Simulation summary

According to HSE06, CsNb4Cl11 (Pmma) has a calculated least direct gap of 1.34 eV and a calculated band gap with spin-orbit coupling of 1.31 eV.

According to r²SCAN+U, MnBiO3 (P21/c) has an electrons per atom (filled shells, O 2p) of 5.0 and a band centre from the valence band top (filled shells, O 2p) of -3.84 eV.

At the HSE06 level, a Ru-for-Y substitution (RuY) in Y2C3N6 (C2/m) (1 in every 6 substituted) shows a calculated widest gap near the Fermi level of 1.827 eV, a calculated gap between filled and empty levels of 1.827 eV, a net spin moment of the cell of 1 μB and a largest spin moment on one atom of 0.848 μB.

At the r²SCAN+rVV10 level, monolayer tungsten sulfoselenide stacked on monolayer palladium disulfide shows a binding energy of 16.54 meV/Å², a spacing of 3.247 Å and an interface dipole of 0.035 eV.

According to r²SCAN, AlLa2Te(010) surface (Cmcm) has a work function of 3.5 eV.

At the r²SCAN+rVV10 level, C6H4N2S3 (Cc) shows a volume of 13 Å³/atom. When it is measured, the volume is 12.97 Å³/atom (100 K, diffraction).

According to PBEsol, YPt2Sn (P63/mmc) (+3% uniaxial strain along [1-100]) has a density of states within about 0.2 eV of the Fermi level of 0.458 states/eV per atom, an energy relative to the unstrained cell of 7.790 meV/atom and a uniaxial stress, positive in tension of 4.082 GPa.

At the r²SCAN level, Ga3Zn2Ca (P6/mmm) shows a mean Bader charge (Ca) of 1.39 e, a mean Bader charge (Zn) of -0.14 e and a mean Bader charge (Ga) of -0.37 e.

At the PBEsol, at the ground state's structure level, AlYSrBaO5 (Ima2) shows an estimated depth of Ce³⁺'s 5d level below the conduction band of 0.88 eV.

At the r²SCAN level, layered hexagonal MoMgN2 shows a magnetic moment of 0.0 μB/atom.

According to r²SCAN, SnRhNiMn (I-4m2) has a log moment slope with log volume of 0.52 and a hydrostatic bulk modulus of 162 GPa.

At the r²SCAN level, Co21W2B6 (Fm-3m) shows a mean phonon frequency (W) of 133 cm-1, a mean phonon frequency (Co) of 234 cm-1 and a mean phonon frequency (B) of 533 cm-1.

At the SevenNet-l3i5 (machine-learned potential) level, Pd4Hf3Si4 (Immm) shows a bulk modulus of 175 GPa.

At the evGW0 level, Al2Ca3O6 (I4/mmm) shows a calculated band gap of 5.5 eV.

According to r²SCAN+rVV10, CuYBaTe3 (Cmcm) has a highest mode slope of 5.4 cm-1/GPa, a highest mode Gruneisen parameter of 1.26, a least Gruneisen parameter of modes from 50 cm-1 of 0.5 and a bulk modulus of 42 GPa.

According to PBEsol, NbTa2Si2 (P4/mbm) has a formation energy of -0.6 eV/atom.

According to r²SCAN, ScZrCoIr (F-43m) has a log moment slope with log volume of 1.23 and a hydrostatic bulk modulus of 157 GPa.

According to r²SCAN with HSE06 band edges, Ga vacancy in GaAlN2 (Pmc21) has a transition level above valence band (-2/-3) of 3.06 eV and a transition level below conduction band (-2/-3) of 1.32 eV.

At the RPA+ on r²SCAN's orbitals level, Ti migration by the interstitial mechanism in Si3N4 (β-phase, charge +2, unpaired electrons: 2) (remark: this method missed its lab check) shows a migration barrier (along [0 0 1]) of 0.65 eV.

According to r²SCAN+rVV10, InPoI (P21/c) has a field gradient Vzz (In) of -5.13 ×10²¹ V/m², a field gradient's asymmetry (In) of 0.46, a quadrupole coupling size (In) of 95.8 MHz, a highest NQR line (In) of 15.7 MHz, a field gradient Vzz (Po) of -26.2 ×10²¹ V/m² and a field gradient's asymmetry (Po) of 0.64.

According to r²SCAN, Y4Cu2ZnGa (R-3m) has a nearest neighbours (Y–Cu) of 2.98 Å, a nearest neighbours (Y–Ga) of 3.05 Å and a nearest neighbours (Y–Zn) of 3.05 Å.

At the G0W0@r²SCAN level, NaYS2 (R-3m) (start: r²SCAN) shows a least direct gap by G0W0 from r2SCAN of 4.88 eV and an excess of the least direct gap over the band gap by G0W0 from r2SCAN of 0.90 eV.

At the r²SCAN level, Sn2Cu2Mg2Ca (R-3m) shows a colour CIELAB (L*) of 74, a colour CIELAB (a*) of 6, a colour CIELAB (b*) of -7 and a colour CIELAB (C*) of 10.

At the HSE06 level, CuSr2N2 (I4/mmm) shows a sizes of the largest moments within atomic spheres (N) of 0.31 μB and a sizes of the largest moments within atomic spheres (Cu) of 0.23 μB.

At the r²SCAN+rVV10 with HSE06 band edges level, Cmcm Fe3Al2Si4(010) on R-3c InBO3(10-14) (remark: this method failed a lab check: a barrier's change between two metals on one substrate) shows an electron barrier of 1.32 eV and a hole barrier of 3.44 eV.

According to r²SCAN, Au3Y2La (P4/mmm) has a permittivity at 633 nm (ε1) of -4.2 and a permittivity at 633 nm (ε2) of 10.

According to r²SCAN+U, ZnFe3P4O14 (P21/c) has an elastic constant (C11) of 160 GPa, an elastic constant (C12) of 81.5 GPa, an elastic constant (C13) of 78.3 GPa, an elastic constant (C22) of 138 GPa, an elastic constant (C23) of 85.3 GPa and an elastic constant (C33) of 216 GPa.

At the r²SCAN level, anatase HfO2 shows a mean Bader basin volume (Hf) of 10.3 Å³ and a mean Bader basin volume (O) of 15.9 Å³.

At the PBEsol+DMFT level, MoHf2 (Cmcm) (+2% strain along [010], no Poisson relaxation) shows a largest lasting moment of a d shell in the paramagnet of 0.188 μB, a largest instantaneous moment of a d shell of 1.725 μB and a mass enhancement of the quasiparticles of 1.070.

At the r²SCAN level, Sr3Ag2Au3 (Cmcm) shows an interband ε2 (3 eV) of 4.9 and an interband ε2 (5 eV) of 4.5.

At the r²SCAN+rVV10 level, AuMgRbSe2 (Cmme) (at T = 300 K) shows a lattice thermal conductivity of 0.65 W/(m K), an isotopically pure lattice thermal conductivity of 0.67 W/(m K), a lattice thermal conductivity in 100 nm grains of 0.59 W/(m K), a lattice thermal diffusivity of 0.46 mm²/s, an isochoric heat capacity of 1.43 MJ/(m³ K) and a heat capacity weighted anharmonic linewidth percent of frequency of 6.5.

At the r²SCAN level, AlCu2Mo (P2/m) shows a mean distance from the Mo site to its 12 nearest neighbours of 2.680 Å.